Computed values

| Formula | Space group | System | Method | Remark | Result | expt. |
|---|---|---|---|---|---|---|
| ScMoGe | Pnma | - | DFT (r2SCAN) | - | convex hull distance ΔE_hull 0.0 meV/atom; atomization energy per atom 5.12 eV atom⁻¹; density of states at the Fermi level 0.45 per eV per atom; bare Sommerfeld coefficient 3.18 mJ/(mol K²); mass density 6.77 g/cm^3 | - |
| CaLaPt | F-43m | - | DFT (r2SCAN) | - | convex hull distance ΔE_hull 75 meV/atom; atomization energy per atom 4.71 eV atom⁻¹; density of states at the Fermi level 1.33 per eV per atom; bare Sommerfeld coefficient 9.42 mJ/(mol K²); mass density 7.00 g/cm^3; heat of formation with spin-orbit effects included -0.797 eV atom⁻¹ | - |
| amorphous Al0.6Hf0.4O1.7 | - | - | r2SCAN+rVV10 | a learned potential made the glass | S_vib at room temperature 1.94 k_B per atom; zero-point vibrational energy 80.9 meV/atom | - |
| C15 YCo2 | - | +0.8% biaxial strain in the (111) plane | PBEsol+DMFT | - | Sommerfeld coefficient γ 12.090 mJ/(mol K²) | unstrained YCo2 (Fd-3m): Sommerfeld coefficient 36.3 mJ/(mol K²) |
| Ta6CrAl | Pm-3 | - | DFT (r2SCAN) | - | convex hull distance ΔE_hull 56 meV/atom; atomization energy per atom 6.92 eV atom⁻¹; density of states at the Fermi level 0.70 per eV per atom; bare Sommerfeld coefficient 13.20 mJ/(mol K²); mass density 14.08 g/cm^3; heat of formation with spin-orbit effects included -0.066 eV atom⁻¹ | - |
| ScMgZr2 | Pmm2 | - | DFT (r2SCAN) | - | convex hull distance ΔE_hull 78 meV/atom; atomization energy per atom 4.24 eV atom⁻¹; density of states at the Fermi level 0.79 per eV per atom; bare Sommerfeld coefficient 7.44 mJ/(mol K²); mass density 4.47 g/cm^3 | - |
| NiPd2Zn5 | No. 139 | - | DFT (r2SCAN) | - | convex hull distance ΔE_hull 62 meV/atom; atomization energy per atom 2.87 eV atom⁻¹; density of states at the Fermi level 0.36 per eV per atom; bare Sommerfeld coefficient 6.88 mJ/(mol K²); mass density 9.33 g/cm^3 | - |
| NdPtGe2 | Immm | - | DFT (r2SCAN) | 4f levels left out | convex hull distance ΔE_hull 0.0 meV/atom; density of states at the Fermi level 0.29 per eV per atom; bare Sommerfeld coefficient 2.76 mJ/(mol K²); mass density 9.96 g/cm^3; heat of formation with spin-orbit effects included -0.950 eV atom⁻¹ | - |
| LaNi | No. 63 | - | r2SCAN, harmonic | - | ratio of the frequencies just above and just below the lowest phonon gap in r2SCAN (1 for a gapless spectrum) 1; E_ZPE (r2SCAN) 16.4 meV/atom; lattice vibrational entropy (r2SCAN, T = 298 K) 97.2 J/(mol K) | - |
| LiTaF6 | No. 148 | - | DFT (r2SCAN) | - | S_vib(50 K) 22.4 J/(mol K); S_vib(100 K) 64.8 J/(mol K); S_vib(200 K) 142.4 J/(mol K); S_vib(298 K) 202.4 J/(mol K); S_vib(600 K) 325.6 J/(mol K); S_vib(1000 K) 424.0 J/(mol K) | - |
| La2NiGe3 | No. 69 | - | DFT (r2SCAN) | - | convex hull distance ΔE_hull 0.0 meV/atom; atomization energy per atom 4.90 eV atom⁻¹; density of states at the Fermi level 0.52 per eV per atom; bare Sommerfeld coefficient 7.38 mJ/(mol K²); mass density 6.88 g/cm^3 | - |
| Ni2CoSe4 | No. 74 | - | DFT (r2SCAN) | - | convex hull distance ΔE_hull 0.0 meV/atom; atomization energy per atom 3.82 eV atom⁻¹; density of states at the Fermi level 0.42 per eV per atom; bare Sommerfeld coefficient 6.86 mJ/(mol K²); mass density 6.80 g/cm^3 | - |
| ZnSnAsP | No. 24 | - | r2SCAN, quasi-harmonic to first order, at constant pressure, with the electrons' part, if any | - | r2SCAN-calculated heat capacity Cp at room temperature 92.4 J/(mol K) | - |
| RuPtO4 (010) surface | No. 14 | 6.7 Å film | PBEsol+DMFT | - | Sommerfeld coefficient γ 21.594 mJ/(mol K²) | - |
| Ti4CN2 | No. 63 | - | PBEsol+DMFT at 600 K with a fixed double counting | - | magnetic-ion contribution to the states at the poorer edge of the DMFT gap (0 if there is no gap or a wide band sets it) 0.00 %; electronic heat capacity coefficient by DMFT 5.74 mJ/(mol K²) | - |
| ScPtAl | No. 62 | - | r2SCAN, harmonic | - | ratio of the frequencies just above and just below the lowest phonon gap in r2SCAN (1 for a gapless spectrum) 1.21; E_ZPE (r2SCAN) 35.5 meV/atom; lattice vibrational entropy (r2SCAN, T = 298 K) 94.2 J/(mol K) | - |
| Mn3In2F8 | No. 12 | - | r2SCAN+U+rVV10 | - | heat capacity at 50 K and constant volume 88 J/(mol K); heat capacity at 100 K and constant volume 173 J/(mol K); heat capacity at 200 K and constant volume 263 J/(mol K); heat capacity at 298 K and constant volume 292 J/(mol K); heat capacity at 600 K and constant volume 316 J/(mol K); heat capacity at 1000 K and constant volume 321 J/(mol K) | - |
| CaAsO3 | Cmcm | - | DFT (r2SCAN) | - | convex hull distance ΔE_hull 120 meV/atom; atomization energy per atom 4.88 eV atom⁻¹; density of states at the Fermi level 0.06 per eV per atom; bare Sommerfeld coefficient 0.70 mJ/(mol K²); mass density 4.08 g/cm^3 | - |
| LaNiGa3 | I4mm | - | PBEsol+DMFT | - | Sommerfeld coefficient γ 5.680 mJ/(mol K²) | - |
| NbAg4 | No. 87 | -1% biaxial strain in the (001) plane | PBEsol+DMFT | - | Sommerfeld coefficient γ 17.465 mJ/(mol K²) | - |
| V12AlSb3 | No. 47 | - | DFT (r2SCAN) | - | convex hull distance ΔE_hull 31 meV/atom; atomization energy per atom 4.45 eV atom⁻¹; density of states at the Fermi level 0.88 per eV per atom; bare Sommerfeld coefficient 33.1 mJ/(mol K²); mass density 7.17 g/cm^3; heat of formation with spin-orbit effects included -0.245 eV atom⁻¹ | - |
| Sc6RhPd5 | Cmmm | - | DFT (r2SCAN) | - | convex hull distance ΔE_hull 6 meV/atom; atomization energy per atom 5.11 eV atom⁻¹; density of states at the Fermi level 0.59 per eV per atom; bare Sommerfeld coefficient 16.6 mJ/(mol K²); mass density 7.09 g/cm^3 | - |
| SmZn5 | No. 191 | - | DFT (r2SCAN) | - | convex hull distance ΔE_hull 0.0 meV/atom; density of states at the Fermi level 0.31 per eV per atom; bare Sommerfeld coefficient 4.38 mJ/(mol K²); mass density 7.81 g/cm^3 | - |
| Sr2Pt3AgSi4 | P-4m2 | - | DFT (r2SCAN) | - | convex hull distance ΔE_hull 35 meV/atom; atomization energy per atom 5.02 eV atom⁻¹; density of states at the Fermi level 0.40 per eV per atom; bare Sommerfeld coefficient 9.5 mJ/(mol K²); mass density 8.71 g/cm^3; heat of formation with spin-orbit effects included -0.797 eV atom⁻¹ | - |